DFT results

Within r²SCAN, rhombohedral CHf2P (R-3m) is found to have an average Bader charge of Hf of 1.93 e, an average Bader charge of C of -2.18 e and an average Bader charge of P of -1.67 e.
The point defect Sn(Si) in hexagonal O9Si3SnSr (P-6c2) (in the growth that favours it most) was studied in r²SCAN with HSE06 band edges, where its defect formation enthalpy with the Fermi energy at midgap equals 2.17 eV.
Li vacancy in LiTaO2 (P63/mmc) (in the growth that favours it most) was studied in r²SCAN with HSE06 band edges, where its defect formation enthalpy with the Fermi energy at midgap equals -0.50 eV.
Within r²SCAN+rVV10, cubic F6Mo is found to have a Mo–F nearest-neighbor distance of 1.83 Å.
Within r²SCAN, ZnCd4Se2Te3 (Cm) is found to have a ρ of 5.632 g/cm^3, an average nearest-neighbour interatomic distance of 2.659 Å, a lattice parameter a of 23.29 Å, a unit-cell edge length b of 4.440 Å, a c-axis lattice parameter of 6.243 Å and a β angle of the conventional unit cell of 105.4 degrees.
hexagonal Ge2In3PdSc3 (P-62m) was studied in r²SCAN, where its Sc 3d partial density of states at the Fermi level per eV per Sc atom equals 0.88, its Pd 4d partial density of states at the Fermi level per eV per Pd atom equals 0.27, its In 5s partial density of states at the Fermi level per eV per In atom equals 0.061, its In 5p partial density of states at the Fermi level per eV per In atom equals 0.24, its Ge 4s partial density of states at the Fermi level per eV per Ge atom equals 0.044 and its Ge 4p partial density of states at the Fermi level per eV per Ge atom equals 0.16.
Within r²SCAN+rVV10, GeS(100)/Bi2O3(010) is found to have a work of interfacial separation of 0.414 J/m^2, a shortest nearest-neighbor distance across the interface of 1.94 Å and an interface dipole barrier of 1.41 eV.
Within r²SCAN, tetragonal CuGe4La2Pd3 (P-4m2) is found to have a La 5d partial density of states at the Fermi level per eV per La atom of 0.59, a La 4f partial density of states at the Fermi level per eV per La atom of 0.095, a Pd 4d partial density of states at the Fermi level per eV per Pd atom of 0.24, a Cu 3d partial density of states at the Fermi level per eV per Cu atom of 0.13, a Ge 4s partial density of states at the Fermi level per eV per Ge atom of 0.059 and a Ge 4p partial density of states at the Fermi level per eV per Ge atom of 0.41.
Within HSE, orthorhombic Ga2IrO6 (Pnnm) is found to have a calculated smallest direct gap of 0.65 eV.
Within GGA-PBEsol, monoclinic BaNbO8P2 (C2/m) (+2.25% uniaxial strain along [100]) is found to have a wavenumber of the lowest-lying optical phonon at the Brillouin zone centre (negative if imaginary) of 50.64 cm^-1.
Within r²SCAN, tetragonal EuO12P4Tl2 (I-4) is found to have a magnitude of ms(Eu) with SOC of 6.70 μB and a net μ_spin (SOC) of 6.93 μB per formula unit.
NaPmMgBr6 (P-31c) was studied in r²SCAN+rVV10, where its V/N equals 30.5 Å3/atom.
pyrite N2Pd was studied in GGA-PBEsol, where its V/N equals 9.5 Å3/atom.
triclinic C16H18OS (P-1) was studied in r²SCAN with spin–orbit coupling, where its spin splitting ΔEVB equals 0.00 meV, its valence-band linear Rashba/Dresselhaus spin-splitting coefficient equals 0.00 eV Å, its magnitude of the conduction-band spin splitting equals 0.00 meV and its linear spin-splitting coefficient of the conduction band equals 0.00 eV Å.
Within r²SCAN, B2 TiRu (Pm-3m) is found to have an rms vibrational amplitude of titanium along a single axis at T = 298 K of 0.061 Å and an rms vibrational amplitude of ruthenium along a single axis at T = 298 K of 0.053 Å.
Experiment gives AgAlS2 (I-42d) a volume of 20.80 Å³/atom (diffraction). chalcopyrite AgAlS2 (I-42d) was studied in PET-MAD-S 1.6 (machine-learned potential), where its V/N equals 21.3 Å3/atom.
As measured, F2Mg (P42/mnm) has a C33 of 204.9 GPa (single crystal, 300 K), a C44 of 56.7 GPa (sellaite, single crystal) and a C66 of 95.7 GPa (sellaite, single crystal). Within vdW-DF-cx, rutile F2Mg is found to have an elastic modulus C33 of 191 GPa, an elastic modulus C44 of 52.0 GPa and an elastic modulus C66 of 91.6 GPa.
Within r²SCAN+rVV10, rhombohedral HfInSe2 (R3m) is found to have a L* value of 67, a colour parameter a* of -9, a b* (CIELAB color) of -3 and a CIELAB chroma of 10.
Within r²SCAN, Hf2NiAu3 (P4mm) is found to have a calculated E_gap of 0.00 eV.
cubic HfOS (P2_13) (at 300 K) was studied in r²SCAN, where its frequency below which phonons contribute 50% of κL equals 60 cm^-1 and its frequency below which phonons contribute 90% of κL equals 147 cm^-1.
hexagonal Ga2Zr (P6/mmm) (+4.5% shear strain between [0001] and [11-20]) was studied in HSE, where its DOS near EF (about ±0.2 eV) equals 0.163 states/eV per atom, its strain energy per atom equals 9.469 meV per atom and its shear component of the stress tensor equals 3.796 GPa.
Within r²SCAN and HSE06, monoclinic CuLaMnSe3 (P2_1/m) is found to have a static dielectric constant κ of 20.0.
Within r²SCAN, orthorhombic CMn2PSc (Cmcm) is found to have an ε2 at 0.5 eV excluding the intraband (Drude) term of 50, an ε2 at 0.75 eV excluding the intraband (Drude) term of 49, an ε2 at 1 eV excluding the intraband (Drude) term of 37, an ε2 at 1.25 eV excluding the intraband (Drude) term of 24, an ε2 at 1.5 eV excluding the intraband (Drude) term of 28 and an ε2 at 2 eV excluding the intraband (Drude) term of 21.
triclinic CoCuLa3 (P-1) was studied in r²SCAN, where its shear modulus μ equals 10 GPa and its elastic modulus equals 27 GPa.